First-principles data

[HSE06+D3] nitrogen dioxide (Im-3), pressurized to 3 GPa: lattice parameter along the a axis = 7.394 Å, D_calc = 2.268 g/cm³, avg. NN distance rNN = 1.186 Å, d_min(O–first shell) = 1.186 Å, longest O bond length in the first coordination shell = 1.186 Å, ΔV/V = -15.89 % [lab value: NO2 (solid, Im-3) at ambient pressure: density = 1.979 g/cm³ (78 K); NO2 (NO2 type (C26), cubic, Im-3) at ambient pressure: a = 7.77 Å]
[DFT-r2SCAN] copper tungstate (P-1): C11 = 112 GPa, C12 = 59.8 GPa, C13 = 39.8 GPa, C22 = 182 GPa, C23 = 93.1 GPa, C33 = 171 GPa
[DFT-r2SCAN] BaIr (P63/mmc): calculated VBM–CBM gap = 0.0 eV
[DFT-r2SCAN] Cu2Ge2Nd (I4/mmm): Drude plasma frequency = 5.15 eV, RMS Fermi velocity = 8.65 ×10⁵ m/s, resistivity–mean free path product (ρλ) = 16.4 ×10⁻¹⁶ Ω m²
[DFT-r2SCAN] Ga4NiTb (Cmcm): mean net atomic charge of Tb from Bader analysis = 1.49 e, mean net atomic charge of Ni from Bader analysis = -0.74 e, mean net atomic charge of Ga from Bader analysis = -0.19 e
[DFT-r2SCAN] InLa3NiS7 (P63), absolute temperature 600 K: ω at 50% κph accumulation = 31 1/cm, ω at 90% κph accumulation = 78 1/cm
[DFT-HSE06] litharge (lead(II) oxide), vanadium-for-lead substitution: (2+/+) CTL above the VBM = 0.47 eV, (2+/+) CTL below the CBM = 1.49 eV, (+/0) CTL above the VBM = 1.66 eV, (+/0) CTL below the CBM = 0.30 eV
[DFT-r2SCAN] Ga5PdY (P4/mmm): C11 = 158 GPa, C12 = 33.5 GPa, C13 = 59.9 GPa, C33 = 156 GPa, C44 = 36.8 GPa, C66 = 32.7 GPa
[r²SCAN shifted to the HSE06 gap] AcMoO4Br (C2/m): long-wavelength refractive index = 1.91, high-frequency relative permittivity = 3.66, real refractive index (589 nm) = 1.96, long-wavelength refractive-index anisotropy = 0.119, optical birefringence at 589 nm = 0.132, Vd = 27
[DFT-r2SCAN] RhZn5Zr6 (Immm) (remark: metallic, and in good metals electrons carry most of the heat): ratio of bulk modulus to shear modulus = 3.04, P-wave velocity VP = 4.87 km/s, transverse speed of sound = 2.33 km/s, average acoustic velocity = 2.62 km/s, TD = 296 K, minimum lattice thermal conductivity κ_min = 0.76 W/(m·K)
[DFT-HSE06] In7AlAs8 (F-43m), Sn on In's site, site 4a at 0 0 0 (remark: further charges may be stable): (+/0) CTL above the VBM = 0.69 eV, (+/0) CTL below the CBM = 0.00 eV
[DFT-r2SCAN] GaPt4Sc2Si3 (P-4m2): unscreened Drude plasma frequency ħω_p = 4.13 eV, lowest plasmon excitation energy = 18.73 eV, total solar absorptance of an opaque surface = 46 %, light transmittance τv of a 10 nm layer = 33 %, width of the hyperbolic region = 0.00 eV, mean imaginary dielectric constant ε₂ due to interband transitions at wavelengths of 800 to 2500 nm = 24
[r²SCAN+rVV10] S2SbTe3Y6 (C2/m): G = 40.8 GPa, modulus of elasticity in tension = 103 GPa, ν = 0.27, D_calc = 5.80 g/cm³, inverse volume compressibility = 74.1 GPa, Ranganathan–Ostoja-Starzewski anisotropy index = 1.6
[r²SCAN+U] Fe11O12 (P-1): average Bader volume per Fe atom = 8.8 Å³, average Bader volume per O atom = 11.7 Å³
[DFT-r2SCAN] Nd3Pt4 (R-3): NN Pt–Pt separation = 2.90 Å, distance between the nearest neodymium and platinum atoms = 2.91 Å
[DFT-r2SCAN] N4Na2NpPu (P2/m): bulk elastic modulus = 96 GPa
[DFT-PBEsol] AgIn4LiSn2Sr2 (Amm2): density of states N(E) averaged over approximately EF ± 0.2 eV = 0.210 states/eV per atom
[optB88-vdW] Pt2Se7TeTi2 (Pm), V_Se⁰ defect (site 6 of 7), 24-atom cell, μi = μi(pure element) (remark: doubtful: it includes the strain energy of another functional's geometry): E_f = 1.6 eV
[DFT-r2SCAN] GaSb2Sm (C2221): electron-phonon coupling parameter λep = 0.28, relative contribution of the three lowest phonon branches to λ = 19 %, superconducting transition temperature neglecting 4f magnetic moments = 0.00 K, Tc (anisotropic gap, no 4f moments) = 0.00 K, electronic heat capacity coefficient renormalised by electron-phonon coupling = 2.3 mJ/(K² mol of formula units), spin-summed density of states at the Fermi energy = 0.19 per eV per atom
[DFT-r2SCAN] Ca3Ga3Ru (C2/m): C46 = -1.2 GPa
[DFT-r2SCAN] HfIrCu4 (F-43m): Hf 5d partial density of states at the Fermi level per eV per Hf atom = 1.56, Ir 5d partial density of states at the Fermi level per eV per Ir atom = 0.69, Cu 3d partial density of states at the Fermi level per eV per Cu atom = 0.31
[DFT-r2SCAN] Sr3PdP4 (Immm): C11 = 104 GPa, C12 = 29.4 GPa, C13 = 32.7 GPa, C22 = 127 GPa, C23 = 48.4 GPa, C33 = 108 GPa
[DFT-PBEsol] S6V3W (R3), keeping the Nb3WS6 lattice: density of states N(E) averaged over approximately EF ± 0.2 eV = 0.658 states/eV per atom, spin polarization around the Fermi energy = -1.47 %, largest atomic spin magnetic moment = 1.118 Bohr magnetons
[r²SCAN+rVV10] Sr2Bi2S5 (P-3m1): lattice contribution to the thermal conductivity along a at room temperature (Boltzmann transport, r2SCAN functional) = 3.25 W/(m·K), κph(300 K) parallel to b from the Peierls–Boltzmann equation at the r²SCAN level = 3.25 W/(m·K), lattice contribution to the c-axis thermal conductivity at room temperature from Boltzmann transport theory at the r2SCAN level = 0.94 W/(m·K), phonon mean-free-path at a normalised accumulated thermal conductivity of 0.5 at room temperature (Peierls–Boltzmann equation, r²SCAN) = 15.9 nm, lattice contribution to the thermal conductivity at room temperature (directional average, single isotope per element, r2SCAN + BTE) = 2.48 W/(m·K), four-phonon contribution to the total scattering rate of heat-carrying phonons at room temperature (BTE, r2SCAN) = 9.2 %
[r²SCAN+rVV10] BiSnSr (Cm): NN Sn–Sn separation = 2.91 Å, NN Bi–Bi separation = 3.23 Å, distance between the nearest strontium and tin atoms = 3.37 Å
[r²SCAN+U+rVV10 shifted to the HSE06 gap] Br6CrGd (C2): long-wavelength refractive index = 2.00, high-frequency relative permittivity = 4.01, real refractive index (589 nm) = 2.09, long-wavelength refractive-index anisotropy = 0.046, optical birefringence at 589 nm = 0.055, Vd = 15
[r²SCAN+rVV10] orthorhombic Co2Si (100)/β-W (100) interface: W_sep = 5.80 J/m^2, shortest interatomic distance across the interface = 2.31 Å, CPD = -1.07 eV
[r²SCAN+rVV10] C14H13BrN2PdS (P-1): me* at 2° from a = 4.2 mₑ
[DFT-HSE06] cubic tin telluride, +1% axial strain in the [110] direction: volume per atom = 33 Å3/atom [lab value: unstrained SnTe (Fm-3m): volume = 31.55 Å³/atom (diffraction)]
[DFT-r2SCAN] HO7P2Tl (P21/c): energy above hull (E_hull) = 0.0 meV atom⁻¹, cohesive energy = 4.66 eV per atom, D_calc = 4.43 g/cm³, formation energy E_f calculated with spin–orbit coupling (SOC) = -1.822 eV per atom
[r²SCAN+rVV10] CaNiSi2 (C2/m): density of states N(E) averaged over approximately EF ± 0.4 eV = 0.310 states/eV per atom
[DFT (LDA)] In2NiZr6 (P-62m) (remark: doubtful: it includes the strain energy of another functional's geometry): ΔEf = -0.3 eV per atom